Ta4Si2CN in P-3m1 by DFT (r2SCAN) => theoretical energy band gap 0.00 eV
monoclinic SrBiO2Cl in #11 by HSEsol => theoretical energy band gap 4.65 eV [observed: SrBiO2Cl (Cmcm): band gap = 3.5 eV (powder)]
Sc2Co4MgZn in Amm2 by HISS => theoretical energy band gap 0.00 eV
YFeIn in C2/m by DFT (r2SCAN) => theoretical energy band gap 0.00 eV
tetragonal Co4PtAl5 in #123, +1.12% [110]/[001] shear strain by hybrid DFT (HSE06) => theoretical energy band gap 0.00 eV
monoclinic NaLaCdTeO6 in #7 by HSEsol => theoretical energy band gap 4.23 eV
hexagonal LiSr2AgAs2 in #187 by AM05 => theoretical energy band gap 0.26 eV
cubic Ba2AlTaO6 in #225, uniaxial [001] strain of +0.5% by hybrid DFT (HSE06) => theoretical energy band gap 4.75 eV
orthorhombic C5H8N2S in #63 by hybrid DFT (HSE06) => theoretical energy band gap 4.13 eV
monoclinic Au5Ga2Ge2 in #12 by DFT (r2SCAN) => theoretical energy band gap 0.00 eV
monoclinic TeSO6 in #12 by hybrid DFT (HSE06) => theoretical energy band gap 2.33 eV
monoclinic Ba7MnFe6F34 in #12 by r²SCAN+U => theoretical energy band gap 1.71 eV